We ran PBE0+SOC on ordered CdS0.2Se0.6Te0.2 in R3m (uniaxially strained by +1.2% along [11-20]) and found that its theoretical minimum direct band gap is 1.130 eV, its E_strain is 0.610 meV/atom and its σ_uniaxial (tensile > 0) is 0.557 GPa.

We ran r2SCAN on ordered Mg0.2Zn0.8S0.6Te0.4 in Imm2 (+2% axial strain along [100] at fixed cross-section) and found that its theoretical minimum direct band gap is 1.627 eV.

We ran LDA on CaO3 in Aea2 and found that its theoretical minimum direct band gap is 2.203 eV.

When ordered AgCNTe0.75S0.25 in Pm (+4.5% isotropic strain within the (001) plane) is calculated with HSE06, the theoretical minimum direct band gap is 2.662 eV and the median energy of optical transitions is 6.394 eV.

When 4H-zinc monosulfide is calculated with v2-sregTM, the theoretical minimum direct band gap is 2.371 eV. Measurements on ZnS (P63mc) find a band gap of 3.85 eV (4H).

When Pb6SSe5 in C2/m (+0.5% isotropic strain within the (100) plane) is calculated with HSE06, the theoretical minimum direct band gap is 0.823 eV, the E_strain is 0.345 meV/atom and the average in-plane normal stress (+ tensile, − compressive) is 0.380 GPa.

We ran GW (G0W0 from HSE06) on rock-salt cadmium monosulfide (-1% isotropic strain within the (001) plane) and found that its theoretical minimum direct band gap is 2.965 eV. Experimentally, unstrained CdS (P63mc) has a band gap of 2.42 eV.

When Cd3PbSe4 in Cm is calculated with r2SCANh, the theoretical minimum direct band gap is 2.308 eV.

When HgAg2GeS2Te2 in Fmm2 is calculated with HSE06 (remark: doubtful), the theoretical minimum direct band gap is 0.612 eV.

We ran PBEsol on AlInCaS4 in Cmcm and found that its theoretical minimum direct band gap is 1.393 eV.

We ran HSE06+D3 on ordered AlSCl0.5Br0.5 in Cm (+2.4% isotropic strain within the (010) plane) and found that its theoretical minimum direct band gap is 4.461 eV, its E_strain is 1.251 meV/atom and its average in-plane normal stress (+ tensile, − compressive) is 0.342 GPa.

When PtSrSeO6 in P312 is calculated with HSE06, the theoretical minimum direct band gap is 4.048 eV.

When WO3 in Pbcn is calculated with PBEsol, the theoretical minimum direct band gap is 1.396 eV. As measured, WO3 (P21/c) has a smallest direct gap of 3.5 eV (direct optical gap, photoelectrochemical).

We ran HISS+SOC on Zn2BeMgTe4 in P3m1 and found that its theoretical minimum direct band gap is 2.656 eV.

When KPN2 in Fd-3m is calculated with SCAN, the theoretical minimum direct band gap is 3.143 eV.

When LiN3 in I4/mcm is calculated with PBEsol, the theoretical minimum direct band gap is 3.418 eV.